Computed values

When Ni2Si4Ti3 (C2/m) is calculated with r2SCAN, the mean interband ε2 from 800 to 2500 nm is 36.
When Pnma Co2Si(001) on P-3m1 Ta2C(01-11) is calculated with r²SCAN+rVV10, the work of separation is 4.02 J/m², the shortest distance across is 1.89 Å and the contact potential is 0.19 eV.
We ran r²SCAN+rVV10 on C10H16Li4N2O10 (P-1) and found that its energy above hull is 122 meV/atom, its cohesive energy is 4.64 eV/atom and its density is 1.67 g/cm³.
When ZnCoAlO4 (Imma) is calculated with DD-r²SCANH with spin-orbit coupling, the excess of the least direct gap over the band gap by DD-r2SCANH is 0.02 eV.
We ran r²SCAN+rVV10 with HSE06 band edges on a cubic AlAs(110)/cubic HfO2(110) heterostructure and found that its valence offset (film less substrate) is 3.18 eV and its conduction offset (film less substrate) is -0.27 eV.
When EuFe2P2 (I4/mmm) is calculated with r2SCAN, the net moment is 0.0 μB per atom. Experimentally, it has a saturation moment per atom of 1.34 μB (ThCr2Si2-type, powder, 2 K, magnetization vs field).
We ran r2SCAN on a neutral missing Sb atom in rosiaite-type strontium metaantimonate (Sb-rich regime) and found that its defect formation energy is 11.6 eV.
When Y2HfNiCu2Al3 (Amm2) is calculated with HSE06, the density of states within about 0.2 eV of the Fermi level is 0.548 states/eV per atom.
We ran r2SCAN on the (103) surface of WTc2O7 (I-4m2) and found that its surface energy is 0.9 J/m².
We ran r²SCAN+rVV10 on CdRb2SnTe4 (I-42m) and found that its energy above hull is 0.0 meV/atom, its cohesive energy is 2.86 eV/atom, its density is 5.28 g/cm³ and its formation energy with spin-orbit coupling is -0.795 eV/atom.
When potassium tetrafluoroiodate(III) (KIF4) (I4/mcm) is calculated with r2SCAN, the energy above hull is 0.0 meV/atom, the cohesive energy is 2.98 eV/atom, the density is 3.52 g/cm³ and the formation energy with spin-orbit coupling is -2.045 eV/atom.
We ran r2SCAN on C2CaCuO6 (P-1) and found that its elastic constant (C11) is 232 GPa, its elastic constant (C12) is 78.8 GPa, its elastic constant (C13) is 65.2 GPa, its elastic constant (C22) is 118 GPa, its elastic constant (C23) is 53.0 GPa and its elastic constant (C33) is 101 GPa.
When Ba2F2Se3Sn (Pnma) (calculated at 300 K) is calculated with r²SCAN+rVV10, the lattice thermal conductivity is 2.0 W/(m K), the isotopically pure lattice thermal conductivity is 2.0 W/(m K), the lattice thermal conductivity in 100 nm grains is 1.5 W/(m K), the lattice thermal diffusivity is 1.3 mm²/s, the isochoric heat capacity is 1.56 MJ/(m³ K) and the heat capacity weighted anharmonic linewidth percent of frequency is 1.7.
When La on Al's site next to Mg on Al's site in α-Al2O3 (R-3c) is calculated with r2SCAN, the binding energy (positive if they attract) (La_Al(+2) + Mg_Al(0) → La_Al–Mg_Al(+2)) is 0.42 eV, the binding energy (positive if they attract) (La_Al(+1) + Mg_Al(-1) → La_Al–Mg_Al(0)) is 0.71 eV and the binding energy (positive if they attract) (La_Al(0) + Mg_Al(-1) → La_Al–Mg_Al(-1)) is 0.08 eV.
We ran r2SCAN on Cu3NiSn4Sr2 (P-4m2) and found that its mean Bader charge (Sr) is 1.39 e, its mean Bader charge (Ni) is -0.46 e, its mean Bader charge (Cu) is -0.43 e and its mean Bader charge (Sn) is -0.26 e.
We ran a dielectric-dependent hybrid + spin-orbit coupling on the β-AlGaO3/β-Ga2O3 heterojunction, (010) orientation, at the in-plane lattice constant of β-Ga2O3 (remark: this method failed a lab check: barrier for holes) and found that its hole barrier from the first layer into the second is -0.017 eV.
When rhombohedral YOF(0001) covered by hexagonal PtSb(10-10) is calculated with r²SCAN+rVV10, the shortest distance across is 3.06 Å and the interface dipole is 0.01 eV.
We ran r2SCAN on Mg2Se4Si (Pnma) and found that its vibrational free energy (50 K) is 35 meV/atom, its vibrational free energy (100 K) is 32 meV/atom, its vibrational free energy (200 K) is 14 meV/atom, its vibrational free energy (298 K) is -15 meV/atom, its vibrational free energy (600 K) is -143 meV/atom and its vibrational free energy (1000 K) is -373 meV/atom.
We ran HSE06 on SSnSr3 (Pnma) and found that its theoretical band gap is 1.1 eV.
When HfScRh2Cu2Si4 (C222) is calculated with HSEsol+SOC, the density of states within about 0.4 eV of the Fermi level is 0.409 states/eV per atom.
We ran r²SCAN with HSE06 band edges on As vacancy in RuAsTe (P21/c) (in the growth that favours it most) (remark: further charges may be stable) and found that its formation energy with Fermi level at valence band top (charge +2) is 2.70 eV, its formation energy with Fermi level at valence band top (charge +1) is 2.46 eV, its formation energy with Fermi level at valence band top (charge 0) is 2.85 eV and its formation energy with Fermi level at valence band top (charge -1) is 3.60 eV.
We ran r²SCAN+rVV10 on I4/mcm Hf2Si(101) on Pmc21 AlInN2(110) [wurtzite (10-10)] (remark: this method failed a lab check: work of separation) and found that its work of separation is 2.49 J/m².
When CrGd2NiSi4(110) (Pmmn) is calculated with r2SCAN, the surface energy is 1.6 J/m².
We ran r2SCAN on ordered Hf0.25Zr0.75Pd3 (P4/mmm) and found that its interband ε2 (3 eV) is 20 and its interband ε2 (5 eV) is 8.1.